## Ti2CuSi2 (space group C2/m)
r2SCAN meta-GGA results
energy above hull: 33 meV/atom
cohesive energy: 5.15 eV/atom
states at Fermi level: 0.51 per eV per atom
unenhanced Sommerfeld coefficient: 6.00 mJ/(mol K²)
density: 5.06 g/cm³

## SrO (strontium oxide) (space group P6_3/mmc), initial space group P63/mmc
r2SCAN meta-GGA results
entropy at 298.15 K: 53.38 J/(mol K)
measured: SrO (cubic, Fm-3m): standard entropy = 54 J/(mol K)

## La2MnPt4Sb3 (space group P-4m2)
r2SCAN meta-GGA results
energy above hull: 67 meV/atom
cohesive energy: 5.13 eV/atom
states at Fermi level: 0.42 per eV per atom
unenhanced Sommerfeld coefficient: 9.9 mJ/(mol K²)
density: 11.1 g/cm³
formation energy with spin-orbit coupling: -0.960 eV/atom

## Rb4KU3O12 (space group Im-3m)
r2SCAN meta-GGA results
energy above hull: 30 meV/atom
cohesive energy: 5.52 eV/atom
states at Fermi level: 0.53 per eV per atom
unenhanced Sommerfeld coefficient: 25.2 mJ/(mol K²)
density: 6.17 g/cm³
formation energy with spin-orbit coupling: -2.850 eV/atom

## Ni3Ga4 (space group Ia-3d)
r2SCAN meta-GGA results
energy above hull: 13 meV/atom
cohesive energy: 4.02 eV/atom
states at Fermi level: 0.39 per eV per atom
unenhanced Sommerfeld coefficient: 6.44 mJ/(mol K²)
density: 8.29 g/cm³

## Pd3Si (space group I-4)
r2SCAN meta-GGA results
energy above hull: 27 meV/atom
cohesive energy: 4.82 eV/atom
states at Fermi level: 0.41 per eV per atom
unenhanced Sommerfeld coefficient: 3.92 mJ/(mol K²)
density: 10.08 g/cm³
measured: Pd3Si (Fe3C type, Pnma): density = 10.12 g/cm³

## Li2ZrTeO6 (space group R3)
r2SCAN meta-GGA results
isochoric heat capacity (50 K): 17 J/(mol K)
isochoric heat capacity (100 K): 63 J/(mol K)
isochoric heat capacity (200 K): 141 J/(mol K)
isochoric heat capacity (298 K): 184 J/(mol K)
isochoric heat capacity (600 K): 229 J/(mol K)
isochoric heat capacity (1000 K): 242 J/(mol K)

## CuAu (space group I41/amd)
r2SCAN meta-GGA results
energy above hull: 21 meV/atom
cohesive energy: 3.69 eV/atom
states at Fermi level: 0.28 per eV per atom
unenhanced Sommerfeld coefficient: 1.32 mJ/(mol K²)
density: 14.77 g/cm³
formation energy with spin-orbit coupling: -0.047 eV/atom
measured: CuAu (P4/mmm): formation enthalpy = -0.091 eV/atom; CuAu (tetra-auricupride, P4/mmm): density = 15.03 g/cm³

## Ni3O4 (space group Cmmm)
r²SCAN+U results
vibrational entropy (50 K): 3.5 J/(mol K)
vibrational entropy (100 K): 18.2 J/(mol K)
vibrational entropy (200 K): 63.0 J/(mol K)
vibrational entropy (298 K): 107.8 J/(mol K)
vibrational entropy (600 K): 210.0 J/(mol K)
vibrational entropy (1000 K): 294.7 J/(mol K)

## Mn5B2 (space group C2/c)
PBEsol+DMFT results
electronic heat capacity coefficient γ: 37.891 mJ/(mol K²)

## rock-salt hafnium carbide (space group Fm-3m)
r2SCAN meta-GGA results
electron phonon coupling lambda: 0.19
three lowest branches share of lambda: 35 %
superconducting temperature: 0.00 K
superconducting temperature anisotropic: 0.00 K
Sommerfeld coefficient with phonon enhancement: 0.65 mJ/(K² mol of formula units)
states of both spins at Fermi level: 0.12 per eV per atom
measured: Sommerfeld coefficient = 0.75 mJ/(mol K²) (nearly stoichiometric, composition closest to 1:1)

## NbMnSi (space group P-62m)
r2SCAN meta-GGA results
energy above hull: 11 meV/atom
cohesive energy: 5.38 eV/atom
states at Fermi level: 0.56 per eV per atom
unenhanced Sommerfeld coefficient: 3.93 mJ/(mol K²)
density: 6.78 g/cm³

## Mn2P (space group P4/nmm)
r2SCAN meta-GGA results
energy above hull: 0.0 meV/atom
cohesive energy: 3.84 eV/atom
states at Fermi level: 0.45 per eV per atom
unenhanced Sommerfeld coefficient: 3.18 mJ/(mol K²)
density: 6.12 g/cm³
measured: Mn2P (Fe2P type, P-62m): density = 6.32 g/cm³; Mn2P (P-62m): Sommerfeld coefficient = 23.7 mJ/(mol K²) (by adiabatic calorimetry)

## V2Fe3Ni3 (space group Pmmm)
PBEsol+DMFT results
electronic heat capacity coefficient γ: 61.080 mJ/(mol K²)

## In2Cr3O8 (space group C2/m)
r²SCAN+U results
energy above hull: 25 meV/atom
states at Fermi level: 0.32 per eV per atom
unenhanced Sommerfeld coefficient: 9.6 mJ/(mol K²)
density: 5.88 g/cm³

## K8SnSb4 (space group Fd-3m)
r²SCAN+rVV10 results
isochoric heat capacity (50 K): 181 J/(mol K)
isochoric heat capacity (100 K): 273 J/(mol K)
isochoric heat capacity (200 K): 311 J/(mol K)
isochoric heat capacity (298 K): 317 J/(mol K)
isochoric heat capacity (600 K): 322 J/(mol K)
isochoric heat capacity (1000 K): 324 J/(mol K)

## Ba3Bi2O7 (space group I4/mmm)
r2SCAN meta-GGA results
energy above hull: 21 meV/atom
cohesive energy: 4.67 eV/atom
states at Fermi level: 0.15 per eV per atom
unenhanced Sommerfeld coefficient: 4.1 mJ/(mol K²)
density: 7.37 g/cm³
formation energy with spin-orbit coupling: -2.043 eV/atom

## NbCd3 (space group Pm-3m)
GGA-PBEsol results
lowest optical phonon at the zone centre (negative if imaginary): 110.0 cm⁻¹
mean linear thermal expansion coefficient at 300 K: 11.94 10⁻⁶/K
mean Grüneisen parameter at 300 K: 1.889
heat capacity at constant pressure at 300 K: 99.68 J/(mol K)
entropy at 298.15 K: 156.80 J/(mol K)

## 6H hexagonal perovskite Ba3Cr2MoO9
r²SCAN+U, quasi-harmonic to first order, at constant pressure, with the electrons' part, if any results
heat capacity at constant pressure at 300 K by r2SCAN+U: 300 J/(mol K)

## K5Te3 (space group I4/m)
r²SCAN+rVV10 results
vibrational entropy (50 K): 74.4 J/(mol K)
vibrational entropy (100 K): 176.0 J/(mol K)
vibrational entropy (200 K): 303.2 J/(mol K)
vibrational entropy (298 K): 380.0 J/(mol K)
vibrational entropy (600 K): 518.4 J/(mol K)
vibrational entropy (1000 K): 620.0 J/(mol K)

## Nb2Rh4Zn3 (space group C2/m)
r2SCAN meta-GGA results
energy above hull: 55 meV/atom
cohesive energy: 4.84 eV/atom
states at Fermi level: 0.38 per eV per atom
unenhanced Sommerfeld coefficient: 8.19 mJ/(mol K²)
density: 10.11 g/cm³

## ZrMnFeP2 (space group I-4m2)
r2SCAN meta-GGA results
energy above hull: 173 meV/atom
cohesive energy: 4.84 eV/atom
states at Fermi level: 0.53 per eV per atom
unenhanced Sommerfeld coefficient: 6.25 mJ/(mol K²)
density: 6.81 g/cm³

## ZrSc2Al9 (space group P-3m1)
r2SCAN meta-GGA results
mean linear thermal expansion coefficient at 300 K: 11.27 10⁻⁶/K
mean Grüneisen parameter at 300 K: 1.560
heat capacity at constant pressure at 300 K: 271.7 J/(mol K)
entropy at 298.15 K: 277.8 J/(mol K)

## Sc3Ru3As2P (space group P-62m)
r2SCAN meta-GGA results
energy above hull: 0.0 meV/atom
cohesive energy: 5.63 eV/atom
states at Fermi level: 0.30 per eV per atom
unenhanced Sommerfeld coefficient: 6.30 mJ/(mol K²)
density: 7.29 g/cm³

## Ti3TaRh (space group C2/m)
r2SCAN meta-GGA results
energy above hull: 51 meV/atom
cohesive energy: 5.84 eV/atom
states at Fermi level: 1.04 per eV per atom
unenhanced Sommerfeld coefficient: 12.30 mJ/(mol K²)
density: 8.78 g/cm³
formation energy with spin-orbit coupling: -0.355 eV/atom

## Ba3FeSn2O9 (space group P-3m1)
r²SCAN+U results
energy above hull: 43 meV/atom
states at Fermi level: 0.08 per eV per atom
unenhanced Sommerfeld coefficient: 2.9 mJ/(mol K²)
density: 6.92 g/cm³
formation energy with spin-orbit coupling: -2.390 eV/atom

## Ba3Zn2Sn4 (space group C2/m)
r2SCAN meta-GGA results
energy above hull: 0.0 meV/atom
cohesive energy: 3.12 eV/atom
states at Fermi level: 0.24 per eV per atom
unenhanced Sommerfeld coefficient: 5.13 mJ/(mol K²)
density: 5.71 g/cm³
formation energy with spin-orbit coupling: -0.666 eV/atom

## Mg3Ag3Al2 (space group Immm)
r2SCAN meta-GGA results
energy above hull: 65 meV/atom
cohesive energy: 2.72 eV/atom
states at Fermi level: 0.27 per eV per atom
unenhanced Sommerfeld coefficient: 5.20 mJ/(mol K²)
density: 5.28 g/cm³

## VSn4Se10 (space group C2/m), two-dimensional structure, 2-layer slab
PBEsol+DMFT results
remark: doubtful: the cells may differ in a second way, such as a distortion that only some of them made, so their differences needn't come from the stated change
electronic heat capacity coefficient γ: 17.49 mJ/(mol K²)

## MgRuO4 (space group Pnc2), +0.8% (001) biaxial strain
PBEsol+DMFT results
electronic heat capacity coefficient γ: 10.452 mJ/(mol K²)

## La3Ag (space group P4/mmm)
r2SCAN meta-GGA results
energy above hull: 20 meV/atom
cohesive energy: 3.78 eV/atom
states at Fermi level: 1.34 per eV per atom
unenhanced Sommerfeld coefficient: 12.64 mJ/(mol K²)
density: 6.75 g/cm³

## MgNi2P2 (space group I4/mmm)
PBEsol+DMFT results
electronic heat capacity coefficient γ: 5.515 mJ/(mol K²)